{"formula": "AlGaSb2", "sg": "P-4m2", "xc": "DFT (PBE)", "volume [Å³ per atom]": 30}
{"formula": "PtSbS", "sg": "Pmn21", "xc": "DFT (r2SCAN)", "volume [Å³ per atom]": 21}
{"formula": "YbAu2 intermetallic", "sg": "I4/mmm", "xc": "DFT (r2SCAN)", "volume [Å³ per atom]": 21, "expt.": "volume 19.53 Å³/atom (diffraction)"}
{"formula": "SrAl2Se4 (strontium aluminum selenide)", "sg": "I422", "xc": "HSEsol", "volume [Å³ per atom]": 26}
{"formula": "MnPdN (manganese palladium nitride)", "sg": "P4/mmm", "xc": "DFT (r2SCAN)", "volume [Å³ per atom]": 11}
{"formula": "Y2PtGe6", "sg": "Cm", "xc": "DFT (r2SCAN)", "volume [Å³ per atom]": 20}
{"formula": "anti-CdI2-type tantalum hemicarbide", "xc": "DFT (r2SCAN)", "volume [Å³ per atom]": 14, "expt.": "volume 13.77 Å³/atom (293 K, diffraction)"}
{"formula": "Au2Zn2Sn", "sg": "I4/mmm", "xc": "DFT (PBEsol)", "volume [Å³ per atom]": 18}
{"formula": "CuNbRe2S4", "sg": "P-1", "xc": "DFT (PBE)", "volume [Å³ per atom]": 18}
{"formula": "KLaS2", "sg": "R-3m", "case": "+1.5% biaxial strain in the (0001) plane", "xc": "DFT (PBEsol)", "volume [Å³ per atom]": 29, "expt.": "unstrained KLaS2 (R-3m): volume 28.79 Å³/atom (300 K, diffraction)"}
{"formula": "ordered Zr0.75Ti0.25N", "sg": "Pm-3m", "xc": "vdW-DF-cx", "volume [Å³ per atom]": 11}
{"formula": "LaCu2Si2 (lanthanum copper silicide)", "sg": "I4/mmm", "xc": "DFT (PBEsol)", "volume [Å³ per atom]": 17}
{"formula": "RhI2Cl", "sg": "C2/m", "xc": "r2SCAN+rVV10", "volume [Å³ per atom]": 30}
{"formula": "cesium hexachlorocerate(IV)", "sg": "I4/m", "xc": "DFT (PBE)", "volume [Å³ per atom]": 37, "expt.": "Cs2CeCl6 (P-3m1): volume 32.48 Å³/atom (diffraction)"}
{"formula": "LuZnSi (lutetium zinc silicide)", "sg": "P-6m2", "xc": "DFT (r2SCAN)", "volume [Å³ per atom]": 18}
{"formula": "rock salt magnesium sulphide", "sg": "Fm-3m", "xc": "MACE-MPA-0+D3(BJ) (machine-learned potential)", "volume [Å³ per atom]": 17, "expt.": "volume 17.61 Å³/atom (diffraction)"}
{"formula": "Ga2AlP2Sb", "sg": "I-4m2", "xc": "PET-OMAD-S (machine-learned potential)", "volume [Å³ per atom]": 23}
{"formula": "TiMoSi (titanium molybdenum silicide)", "sg": "P-62m", "xc": "DFT (r2SCAN)", "volume [Å³ per atom]": 15}
{"formula": "TaTiMo2 intermetallic", "sg": "P2/m", "xc": "EAM (force field)", "volume [Å³ per atom]": 17}
{"formula": "zirconium diiodide", "sg": "P63/mmc", "xc": "r2SCAN+rVV10", "volume [Å³ per atom]": 31, "expt.": "ZrI2 (P21/m): volume 31.61 Å³/atom (diffraction)"}
{"formula": "PaNi4InH (protactinium nickel indium hydride)", "sg": "F-43m", "xc": "DFT (r2SCAN)", "volume [Å³ per atom]": 13}
{"formula": "PbCrSe2 (lead chromium selenide)", "sg": "Cmcm", "xc": "DFT (r2SCAN)", "volume [Å³ per atom]": 26}
{"formula": "rock-salt AgBr", "sg": "Fm-3m", "xc": "r2SCAN+rVV10", "volume [Å³ per atom]": 24, "expt.": "volume 24.04 Å³/atom (diffraction)"}
{"formula": "hcp ruthenium metal", "sg": "P63/mmc", "xc": "GFN1-xTB (tight binding)", "volume [Å³ per atom]": 14, "expt.": "volume 13.57 Å³/atom (diffraction)"}